Measured properties

| compound | unit cell volume [Å³], experimental |
|---|---|
| CH10N2O4 (orthorhombic, Pnma, 68 atoms per cell, single crystal, 10 K, Pnma setting, single-crystal neutron diffraction) | 591.3 |
| BaFe12O19 (P63/mmc, Z = 2, diffraction) | 675.3 |
| Ag2O (cubic, Cu2O type, Pn-3m, 6 atoms per cell) | 105.6 |
| PbC7I3 (Pnma, Z = 4, 300 K, diffraction) | 1326 |
| Ti3SiC2 (MAX phase, P63/mmc, 12 atoms per cell) | 143.3 |
| Ni3S2 (heazlewoodite, R32, hexagonal axes, Z = 3) | 202.7 |
| Mg2Si (Fm-3m, 12 atoms per cell, diffraction) | 254.6 |
| Lu (A3 (hP2), P63/mmc, 2 atoms per cell, 293 K) | 59.03 |
| PdTe2 (hexagonal, P-3m1, 3 atoms per cell) | 72.23 |
| Cr2MnO4 (spinel, Fd-3m, Z = 8) | 604 |
| K2NaGaAs2 (Ibam, Z = 4, diffraction) | 655.5 |
| CuCO6N2H7Cl (Pnma, Z = 4, 150 K, diffraction) | 720.3 |